Calculated properties

Within r2SCAN+rVV10, Cs3In13As10 in R3m (temperature: 300) is found to have a lattice thermal conductivity along c at 300 K by the Boltzmann equation in r2SCAN of 1.93 W/(m K).
Within r2SCAN+rVV10, ScAlBr6 in R3 (temperature: 300) is found to have a lattice thermal conductivity along c at 300 K by the Boltzmann equation in r2SCAN of 0.67 W/(m K).
MoO3 in R3 (temperature: 300) was studied in r²SCAN, where its lattice thermal conductivity along c at 300 K by the Boltzmann equation in r2SCAN equals 4.06 W/(m K).
ordered W0.5Mo0.5TeS in Pmc21 (temperature: 300) was studied in r2SCAN+rVV10, where its lattice thermal conductivity along c at 300 K by the Boltzmann equation in r2SCAN equals 3.75 W/(m K).
Within r²SCAN, chalcopyrite CdSnP2 (temperature: 300) is found to have a lattice thermal conductivity along c at 300 K by the Boltzmann equation in r2SCAN of 17.53 W/(m K). In experiments on it, the thermal conductivity is 14 W/(m K) (chalcopyrite, 300 K).
Within r²SCAN, KGaTe2 in I4/mcm (temperature: 300) is found to have a lattice thermal conductivity along c at 300 K by the Boltzmann equation in r2SCAN of 3.47 W/(m K).
Within r²SCAN, Be8BAsSe2S6 in P3m1 (temperature: 300) is found to have a lattice thermal conductivity along c at 300 K by the Boltzmann equation in r2SCAN of 29.59 W/(m K).
BePt4S5 in I-4m2 (temperature: 300) was studied in r²SCAN, where its lattice thermal conductivity along c at 300 K by the Boltzmann equation in r2SCAN equals 24.19 W/(m K).
ordered Hf0.5Zr0.5O2 in Cmmm (temperature: 300, grain: 20) was studied in r²SCAN, where its lattice thermal conductivity along c at 300 K by the Boltzmann equation in r2SCAN equals 27.73 W/(m K).
Within r²SCAN, Zn2VN3 in Imm2 (temperature: 300) is found to have a lattice thermal conductivity along c at 300 K by the Boltzmann equation in r2SCAN of 32.70 W/(m K).
Within r2SCAN+rVV10, TiSeS in R3m (temperature: 300) is found to have a lattice thermal conductivity along c at 300 K by the Boltzmann equation in r2SCAN of 3.64 W/(m K). In the lab, TiSeS (alloy, P-3m1) shows a thermal conductivity of 0.96 W/(m K) (300 K, less the electrons' part).
Cs4ZnSnBi2Te2 in Pccm (temperature: 300) was studied in r²SCAN, where its lattice thermal conductivity along c at 300 K by the Boltzmann equation in r2SCAN equals 0.67 W/(m K).
Within r²SCAN, KNbO2 in P63/mmc (temperature: 300) is found to have a lattice thermal conductivity along c at 300 K by the Boltzmann equation in r2SCAN of 10.12 W/(m K).